Compound; Space group; System; Method; Remark; Result; expt.
Ca2ZnN2; I4/mmm; -0.8% biaxial strain in the (001) plane; PET-MAD-S 1.6 (machine-learned potential); -; atomic volume 15.7 Å3/atom; unstrained Ca2ZnN2 (I4/mmm): volume = 16.26 Å³/atom (diffraction)
trigonal TaVC₂; P3̄m1; -; r²SCAN; -; "lowest optical-branch frequency at the BZ center (negative for an imaginary mode) 128.2 cm-1; phonon contribution to the basal-plane electrical resistivity at 300 K 43.03 micro-ohm cm; c-axis ρ_e-ph at 300 K 19.71 micro-ohm cm; e-ph coupling constant 0.564; electron MFP at 300 K 3.545 nm"; -
orthorhombic Li₂CrH₄; Imma; -; r²SCAN; -; net magnetic moment μ 0.47 μB per atom; -
alpha-diplatinum silicide; -; -0.5% biaxial strain in the (001) plane; GGA-PBEsol; -; electrical resistivity at 300 K 4.1 micro-ohm cm; Pt2Si (I4/mmm): resistivity = 35.2 μΩ cm (film, 295 K, four-point probe)
hexagonal VN (vanadium(III) nitride); P6̄m2; on the lattice of TaN; GGA-PBEsol; -; "average Fermi velocity 2.086 10⁵ m/s; VRH shear modulus G 129.6 GPa; aggregate Young's modulus Y (VRH) 270.0 GPa; second-order elastic constant C11 275.9 GPa; second-order elastic constant C12 47.70 GPa; second-order elastic constant C13 -48.36 GPa"; unstrained VN (NaCl type, Fm-3m): shear modulus = 142 GPa, Young's modulus = 357 GPa
cubic TiNiSi; F4̄3m; -1.2% uniaxial strain along [001]; PET-OMat-S (machine-learned potential); -; "strain energy 1.436 meV per atom; uniaxial stress (tension positive) -2.673 GPa"; -
monoclinic KNaSi₈; P2/m; -; r²SCAN+rVV10; -; energy relative to the most stable decomposition products 80 meV per atom; -
orthorhombic NbReNi₂B₂; Pmn2₁; -; GGA-PBE; -; net magnetic moment μ 0.00 μB per atom; -
monoclinic LiBaInP₂; C2/c; -; GGA-PBE; -; formation enthalpy -0.78 eV atom⁻¹; -
fluorite-type PtSn₂; -; -; LDA; -; atomic volume 21.8 Å3/atom; volume = 22.19 Å³/atom (diffraction)
GaScIn2N4; R3m; -; GGA-PBEsol; without LO-TO splitting; ω_max(Γ) 604 cm-1; -
SrLaGaO4; I4mm; -; r²SCAN; -; net magnetic moment μ 0.00 μB per atom; -